Task: estimate the r²SCAN result for tetragonal BaO<sub>2</sub> [I4/mmm].
Answer: vibrational entropy (50 K) 8.7 J/(mol K), vibrational entropy (100 K) 29.4 J/(mol K), vibrational entropy (200 K) 64.8 J/(mol K), vibrational entropy (298 K) 89.4 J/(mol K), vibrational entropy (600 K) 137.1 J/(mol K) and vibrational entropy (1000 K) 174.0 J/(mol K)
As measured, it has a standard entropy of 22.62 cal/(mol K) (298 K).

Q: What does r²SCAN give for SrBON [P21/c]?
A: The vibrational entropy (50 K) is 5.2 J/(mol K), the vibrational entropy (100 K) is 19.2 J/(mol K), the vibrational entropy (200 K) is 46.8 J/(mol K), the vibrational entropy (298 K) is 69.2 J/(mol K), the vibrational entropy (600 K) is 121.2 J/(mol K) and the vibrational entropy (1000 K) is 166.8 J/(mol K).

Task: estimate the r²SCAN+rVV10 result for Cs2Ba2US6 [C2/m].
Answer: vibrational entropy (50 K) 79 J/(mol K), vibrational entropy (100 K) 183 J/(mol K), vibrational entropy (200 K) 334 J/(mol K), vibrational entropy (298 K) 436 J/(mol K), vibrational entropy (600 K) 622 J/(mol K) and vibrational entropy (1000 K) 761 J/(mol K)

Task: estimate the r²SCAN+rVV10 result for orthorhombic Ba<sub>2</sub>GeSe<sub>4</sub> [Ama2].
Answer: vibrational entropy (50 K) 56.7 J/(mol K), vibrational entropy (100 K) 131.6 J/(mol K), vibrational entropy (200 K) 234.5 J/(mol K), vibrational entropy (298 K) 299.6 J/(mol K), vibrational entropy (600 K) 419.3 J/(mol K) and vibrational entropy (1000 K) 508.2 J/(mol K)

Task: estimate the r²SCAN result for β-MoO3 [P21/c].
Answer: vibrational entropy (50 K) 4.8 J/(mol K), vibrational entropy (100 K) 18.4 J/(mol K), vibrational entropy (200 K) 48.8 J/(mol K), vibrational entropy (298 K) 74.8 J/(mol K), vibrational entropy (600 K) 132.4 J/(mol K) and vibrational entropy (1000 K) 180.0 J/(mol K)
Experiment gives MoO3 (Pnma) a standard entropy of 77.72 J/(mol K) (298.15 K, evaluated compilation).

Q: What does r²SCAN give for SrBiVO5 [P-1]?
A: The vibrational entropy (50 K) is 20.8 J/(mol K), the vibrational entropy (100 K) is 61.6 J/(mol K), the vibrational entropy (200 K) is 135.2 J/(mol K), the vibrational entropy (298 K) is 192.8 J/(mol K), the vibrational entropy (600 K) is 312.8 J/(mol K) and the vibrational entropy (1000 K) is 409.6 J/(mol K).

Q: What does r²SCAN give for Na4P2S6 [C2/m]?
A: The vibrational entropy (50 K) is 35 J/(mol K), the vibrational entropy (100 K) is 114 J/(mol K), the vibrational entropy (200 K) is 251 J/(mol K), the vibrational entropy (298 K) is 350 J/(mol K), the vibrational entropy (600 K) is 545 J/(mol K) and the vibrational entropy (1000 K) is 694 J/(mol K).

Q: What does r²SCAN give for orthorhombic Cr<sub>3</sub>La<sub>2</sub>O<sub>12</sub> [Fddd]?
A: The vibrational entropy (50 K) is 48 J/(mol K), the vibrational entropy (100 K) is 129 J/(mol K), the vibrational entropy (200 K) is 275 J/(mol K), the vibrational entropy (298 K) is 389 J/(mol K), the vibrational entropy (600 K) is 632 J/(mol K) and the vibrational entropy (1000 K) is 835 J/(mol K).